Simulation summary

Q: What does r2SCAN give for Mg₂PdNi [P4/mmm]?
A: The ρ × λ parallel to the c axis is 8.339 10⁻¹⁶ Ω m².

Q: What does r2SCAN give for Mg₅Pt₂Ga₅ [C2/m]?
A: The volume per atom is 18.1 Å³/atom.

Q: What does r2SCAN+rVV10 give for C16H15N3O2S [P-1]?
A: The effective electron mass at 2° to the [1−11] direction is 0.66 m0 and the effective electron mass at 3° to the [1−1−1] direction is 12 m0.

Q: What does r2SCAN give for Pd₉AuIn₂ [P4/mmm]?
A: The Pd 4d partial density of states at the Fermi level per eV per Pd atom is 0.83, the Au 5d partial density of states at the Fermi level per eV per Au atom is 0.17, the In 5s partial density of states at the Fermi level per eV per In atom is 0.13 and the In 5p partial density of states at the Fermi level per eV per In atom is 0.14.

Q: What does r2SCAN+SOC give for C₉H₁₁AlO₂S [P-1]?
A: The spin splitting ΔEVB is 0.00 meV, the VB spin-splitting coefficient α is 0.00 eV Å, the magnitude of the conduction-band spin splitting is 0.00 meV and the CB spin-splitting coefficient α is 0.00 eV Å.

Task: estimate the r2SCAN+SOC result for Zr2CuGe4 [Cmcm] (remark: The undoped crystal's own electrons and holes change the coefficient by 10 μV/K or more up to 10²¹ per cm³ at 300 K, up to 10²¹ at 600 K and up to 10²¹ at 900 K, and the second set's often at heavier doping and lower temperature too. Those values hang on the overlap, and on giving electrons and holes the same relaxation time).
Answer: undoped Seebeck coefficient α at 300 K (scattering rate ∝ DOS) -12 μV/K

Q: What does r2SCAN give for RhCuZn₄ [Cmcm]?
A: The L* is 78, the CIELAB a* (+ red, − green) is 4, the CIELAB yellow-blue coordinate b* is 4 and the colour coordinate C* (CIELAB) is 5.

Q: What does r2SCAN give for the 4H-SiC(000-1)–Sb interface?
A: The specific interface energy γi is 1.50 J/m^2.

Task: estimate the r2SCAN+rVV10 result for C₁₅H₁₄N₂O₂ [P-1].
Answer: first-neighbor distance r(H–O) 0.99 Å, first-neighbor distance r(H–N) 1.03 Å, first-neighbor distance r(C–H) 1.08 Å, first-neighbor distance r(C–O) 1.23 Å, first-neighbor distance r(C–N) 1.35 Å and C–C nearest-neighbor distance 1.38 Å

Task: estimate the DD-r2SCANH result for Cd2GeSiAs4 [I-4] (at 6 GPa).
Answer: calculated bandgap 1.49 eV

Q: What does PET-MAD-S 1.6+D3(BJ) (machine-learned potential) give for CF₄ phase II?
A: The volume per atom is 11.8 Å³/atom.
Measurements on CF4 (C2/c) find a volume of 13.32 Å³/atom (diffraction).

Task: estimate the HSE06 result for Ti₄Fe [I4/m].
Answer: B0 144 GPa

Task: estimate the r2SCAN+rVV10 result for Ca₃SnBr₈ [R-3m].
Answer: effective mass of electrons in the (001) plane 0.34 m0

Q: What does HSE06 give for TlYGeBr₆ [P312]?
A: The calculated minimum direct band gap is 4.17 eV, the calculated band gap with SOC is 3.66 eV and the calculated direct band gap with SOC is 4.00 eV.

Q: What does r2SCAN give for Sr₃UO₆ [P2₁/c]?
A: The calculated bandgap is 2.47 eV.

Q: What does r2SCAN+rVV10 give for InSn2I5 [I4/mcm] (remark: has imaginary modes)?
A: The lowest phonon frequency ω_min (imaginary shown as negative) is -30 cm⁻¹, the maximum phonon frequency is 148 cm⁻¹ and the maximum longitudinal phonon frequency at the Gamma point is 147 cm⁻¹.